formula; symmetry; case; functional; result; expt.
PtCu5Ti4; P3m1; -; MACE-MPA-0 (machine-learned potential); volume 14.4 Å3/atom; -
triphylite (lithium ferrophosphate); -; -; hybrid DFT (HSE06); size of the largest magnetic moment inside any iron atomic sphere 3.46 Bohr magnetons; ordered moment = 4.09 μB (olivine, orthorhombic, for Fe, quoted from earlier work)
Cs2TiBr5I; I4mm; -; DFT (PBEsol); min. optical phonon freq. at Γ (imag. as negative) 29.64 1/cm; -
NaRuO2F2; P2_1/c; -; r2SCAN shifted to the HSE06 gap; "calculated absorption edge offset above E_g 0.13 eV; direct optical absorption onset E_onset at 10 μm⁻¹ 1.98 eV; photovoltaic efficiency limit of a 0.5 μm film from direct optical transitions 22.4 %"; -
Na4Br3I; Pm-3m; -; SG4; "reciprocal of the direction-averaged inverse hole effective mass 0.905 mₑ; shear modulus (VRH average) 10.53 GPa; aggregate Young's modulus Y (VRH) 26.48 GPa; single-crystal elastic constant C11 39.07 GPa; single-crystal elastic constant C12 7.80 GPa; single-crystal elastic constant C44 8.04 GPa"; -
Tl4GeSe4; C2/c; -; r2SCAN+rVV10; "energy above hull (E_hull) 0.0 meV per atom; cohesive energy E_c 3.15 eV per atom; crystal density 7.61 g/cm3; spin-orbit-corrected formation energy per atom -0.401 eV per atom"; Tl4GeSe4 (monoclinic): density = 7.644 g/cm³ (X-ray density)
MgHf4Zr5; P4/mmm; -; DFT (r2SCAN); "d_NN(Hf–Zr) 3.13 Å; minimum Hf–Hf interatomic distance 3.17 Å; minimum Mg–Mg interatomic distance 3.17 Å; minimum Zr–Zr interatomic distance 3.17 Å"; -
Sr2PtTiO6; P2_1/c; -; DFT (r2SCAN); formation energy from the elements -2.60 eV per atom; -
SrNbV2O8; P-3m1; -; r2SCAN+U; N(E_F) 0.15 per eV per atom; -
Sc4As3Se; I4/mmm; -; DFT (r2SCAN); "elastic shear modulus 64 GPa; Young's modulus 155 GPa"; -
Sc5NbN6; C2/m; -; DFT (r2SCAN); "electric field gradient V_zz at Nb 0.52 ×10²¹ V/m²; η of the EFG at Nb 0.53; magnitude of the Nb quadrupole coupling constant 4.00 MHz; highest NQR transition frequency for Nb 0.651 MHz"; -
orthorhombic zinc germanium dinitride; -; carbon replacing nitrogen, Wyckoff 4a, (x, y, z) = (0.1, 0.14, 0.39), μ_i fixed by the compound's decomposition products; r2SCAN with HSE06 band edges; defect formation energy E^f for a mid-gap Fermi level 2.42 eV; -
double perovskite Sr2SmSbO6; -; fluorine replacing oxygen, 4e site at (0.18, 0.03, 0.27), most favorable growth conditions for the defect; r2SCAN with HSE06 band edges; defect formation energy E^f for a mid-gap Fermi level 0.64 eV; -
Hf2CTe; P63/mmc; -; DFT (r2SCAN); "Hf 5d projected DOS at the Fermi level (states/eV per Hf atom) 0.30; C 2p projected DOS at the Fermi level (states/eV per C atom) 0.039; Te 5s projected DOS at the Fermi level (states/eV per Te atom) 0.006; Te 5p projected DOS at the Fermi level (states/eV per Te atom) 0.044"; -
TeSe; I4/mmm; -; hybrid DFT (HSE06); calculated SOC-corrected band gap 0.00 eV; Se0.5Te0.5 (alloy, P3121): optical gap = 0.75 eV (approximate, nominal composition, optical absorption)
MnPtS4; P2/m; -; SCAN+rVV10; volume 18.9 Å3/atom; -